{"compound": "S6 Si1 V3", "space_group": "#193", "method": "r2SCAN", "remark": "With all its spins parallel, the crystal lies 54 meV per spin above this order in r2SCAN, which is far less than in the model. So its spins don't follow the model, and none of these values can be relied on", "Curie-Weiss temperature θCW [K]": -1710}
{"compound": "Hf2 Se1", "space_group": "#194", "method": "r2SCAN", "plasma frequency [eV]": 2.2, "vF,rms [×10⁶ m/s]": 0.33, "electronic density of states N(EF) for both spin directions [per eV per atom]": 0.37, "λ": 0.26, "transport electron-phonon coupling constant": 0.28, "phonon energy at 50% of the integrated transport EPC strength λtr [meV]": 12}
{"compound": "Cs1 S2 Sb1", "space_group": "#14", "system": "(102) face", "method": "r2SCAN", "γ_surf [J m-2]": 0.18}
{"compound": "Cu2 Na2 O11 Si4", "space_group": "#2", "system": "(01-1) face, Cu-terminated, with NaO beneath", "method": "r2SCAN", "empty surface state depth below EC [eV]": 0.61, "half the trace of the surface stress tensor (tensile positive) [N/m]": -0.9}
{"compound": "Ca1 La1 N1 S1", "space_group": "#160", "system": "hole carriers", "method": "r2SCAN + spin-orbit coupling", "maximum power factor per unit relaxation time (PF/τ) at room temperature [×10¹⁰ W/(m K² s)]": 28, "maximum power factor per unit relaxation time (PF/τ) at 600 K [×10¹⁰ W/(m K² s)]": 43, "maximum power factor per unit relaxation time (PF/τ) at 900 K [×10¹⁰ W/(m K² s)]": 47}
{"compound": "GeP", "space_group": "P-3m1", "system": "on the lattice of SiP", "method": "HSE06+D3(BJ)", "calculated band gap Eg [eV]": 0.00, "experiment": "unstrained GeP (C2/m): band gap = 0.9 eV"}
{"compound": "F6 In1 Na1 Sn1", "space_group": "#102", "method": "r2SCAN", "mean Bader effective charge QB of Na [e]": 0.91, "mean Bader effective charge QB of In [e]": 2.19, "mean Bader effective charge QB of Sn [e]": 1.69, "mean Bader effective charge QB of F [e]": -0.80}
{"compound": "C12H6O2S2", "space_group": "#14", "method": "r2SCAN+rVV10", "me* (2° from [001]) [m0]": 7.6, "effective mass of electrons along the crystallographic b axis [m0]": 10, "effective mass of electrons at an angle of 2° to the normal of the (100) plane [m0]": 29}
{"compound": "H3 Li1 O5 S1", "space_group": "#33", "system": "oxygen self-interstitial", "method": "HSE06", "trap level Et − Ev (+/2+) [eV]": 0.17, "trap depth Ec − Et (+/2+) [eV]": 7.52, "trap level Et − Ev (0/+) [eV]": 1.97, "trap depth Ec − Et (0/+) [eV]": 5.72, "trap level Et − Ev (−/0) [eV]": 2.35, "trap depth Ec − Et (−/0) [eV]": 5.34}
{"compound": "I6 Li3 Y1", "space_group": "#5", "method": "r2SCAN+rVV10", "shortest Li–I bond length [angstrom]": 2.92, "shortest Y–I bond length [angstrom]": 3.02}
{"compound": "O14 P4 Ru2 Tl1", "space_group": "#2", "method": "r2SCAN", "ΔE to next VB (same spin) [eV]": 0.01}
{"compound": "Ac1 Na2 Pu1 Se4", "space_group": "#10", "method": "r2SCAN+rVV10", "energy above the hull (EAH) [meV per atom]": 11, "cohesion energy [eV atom⁻¹]": 4.45, "D_calc [g/cc]": 6.12, "formation energy with SOC [eV atom⁻¹]": -1.858}
{"compound": "Cs1 H4 Pt1 Rb1", "space_group": "#119", "method": "r2SCAN0", "calculated minimum direct band gap [eV]": 4.602}
{"compound": "Cl6 Pt1 Rb2", "space_group": "#225", "system": "for T = 300 K", "method": "r2SCAN+rVV10", "median MFP of heat-carrying phonons [nm]": 11, "median group velocity vg of the heat carriers [km s⁻¹]": 1.5, "median phonon lifetime (heat-carrying modes) [ps]": 7.1}
{"compound": "Co1 Mo1 Ni6", "space_group": "#38", "method": "r2SCAN", "μ_0M_s [T]": 0.35, "spin polarization at the Fermi level [%]": -66}
{"compound": "Ba1 Sn1", "space_group": "#63", "system": "hole carriers", "method": "r2SCAN + spin-orbit coupling", "remark": "The undoped crystal's own electrons and holes change the coefficient by 10 μV/K or more up to 10²⁰ per cm³ at 300 K, up to 10²⁰ at 600 K and up to 10²¹ at 900 K, and the second set's often at heavier doping and lower temperature too. Those values, of which some even have their sign reversed, hang on the overlap, and on giving electrons and holes the same relaxation time. r2SCAN can close a real gap. HSE06 gives these bands no gap", "maximum power factor per unit relaxation time (PF/τ) at room temperature [×10¹⁰ W/(m K² s)]": 0.64, "maximum power factor per unit relaxation time (PF/τ) at 600 K [×10¹⁰ W/(m K² s)]": 0.83, "maximum power factor per unit relaxation time (PF/τ) at 900 K [×10¹⁰ W/(m K² s)]": 0.44}